{"formula": "Zn3STe2", "sg": "No. 21", "xc": "HSEsol", "computed energy band gap [eV]": 1.09}
{"formula": "TiRh7", "sg": "Fm-3m", "xc": "LDA", "computed energy band gap [eV]": 0.00}
{"formula": "PbO", "sg": "P213", "case": "on the lattice of SnO", "xc": "vdW-DF-cx", "remark": "doubtful: this method may have relaxed the cell to another structure than the given one", "computed energy band gap [eV]": 1.21, "experiment": "unstrained PbO (tetragonal alpha-PbO (litharge), P4/nmm): band gap = 1.8 eV (single crystal, reflectivity)"}
{"formula": "C11H11F3N2O3S", "sg": "No. 2", "xc": "HSE06", "computed energy band gap [eV]": 4.78}
{"formula": "Ce2USe4", "sg": "I-42d", "xc": "HSE06", "computed energy band gap [eV]": 0.00}
{"formula": "ScCd6KTe8", "sg": "No. 164", "xc": "HSE06", "computed energy band gap [eV]": 1.83}
{"formula": "ZnAg2Au", "sg": "No. 119", "xc": "HSE06", "computed energy band gap [eV]": 0.00}
{"formula": "KDA", "sg": "No. 122", "xc": "r2SCAN", "computed energy band gap [eV]": 5.12}
{"formula": "GaNBr", "sg": "C2/m", "xc": "HSE06", "computed energy band gap [eV]": 3.30}
{"formula": "TcHBrCl6", "sg": "P1", "xc": "HSE06", "computed energy band gap [eV]": 2.67}
{"formula": "Al6Rh5Pt", "sg": "No. 65", "xc": "HISS", "computed energy band gap [eV]": 0.00}
{"formula": "Ta4Mn2Zn3O16", "sg": "No. 1", "xc": "HSE06", "computed energy band gap [eV]": 3.15}
{"formula": "GaCo4Mn3", "sg": "No. 123", "xc": "r2SCAN", "computed energy band gap [eV]": 0.00}
{"formula": "CuIrTaO6", "sg": "P42nm", "xc": "HSE06", "computed energy band gap [eV]": 1.49}
{"formula": "Sc4RuPt3", "sg": "I4/mmm", "xc": "r2SCAN", "computed energy band gap [eV]": 0.00}
{"formula": "Ac2NOCl", "sg": "No. 156", "xc": "HSE06", "computed energy band gap [eV]": 2.80}
{"formula": "K2S3", "sg": "Cmc21", "case": "+2.4% uniaxial strain along [100]", "xc": "HSE06", "computed energy band gap [eV]": 2.24}
{"formula": "KNaAl2Br8", "sg": "R-3", "xc": "r2SCAN+rVV10", "computed energy band gap [eV]": 4.93}
{"formula": "Al2NiMn", "sg": "No. 123", "xc": "r2SCAN", "computed energy band gap [eV]": 0.00}
{"formula": "NbTa2HfC4", "sg": "No. 47", "xc": "HISS", "computed energy band gap [eV]": 0.00}
{"formula": "CuIn5S8", "sg": "F-43m", "xc": "HSE06", "computed energy band gap [eV]": 1.09, "experiment": "CuIn5S8 (alloy, Fd-3m): band gap = 1.5 eV (optical gap)"}
{"formula": "CuYBaSe3", "sg": "No. 11", "xc": "HSE06", "computed energy band gap [eV]": 1.48}
{"formula": "TaInMnO6", "sg": "No. 102", "xc": "HSE06", "computed energy band gap [eV]": 2.80}
{"formula": "ordered Cs0.5Rb1.5PBr5", "sg": "No. 25", "case": "using the CsRb3P2Cl10 cell parameters", "xc": "r2SCAN", "computed energy band gap [eV]": 2.32}
{"formula": "LaRhC2", "sg": "Amm2", "xc": "r2SCAN", "computed energy band gap [eV]": 0.00}
{"formula": "InPtCoHf", "sg": "No. 216", "xc": "HSE06", "computed energy band gap [eV]": 0.00}
{"formula": "C14H14N4S4", "sg": "No. 2", "xc": "HISS", "computed energy band gap [eV]": 1.00}
{"formula": "M-type gadolinium tantalate", "xc": "HSE06", "computed energy band gap [eV]": 5.60}
{"formula": "TiHfN", "sg": "No. 65", "xc": "HSE06", "computed energy band gap [eV]": 0.00}
{"formula": "TiP4", "sg": "No. 15", "xc": "r2SCAN", "computed energy band gap [eV]": 0.00}
{"formula": "Ca2Bi2O5", "sg": "P-1", "xc": "HSE06", "computed energy band gap [eV]": 3.68}
{"formula": "RhIrSrSe6", "sg": "No. 149", "xc": "HSE06", "computed energy band gap [eV]": 0.00}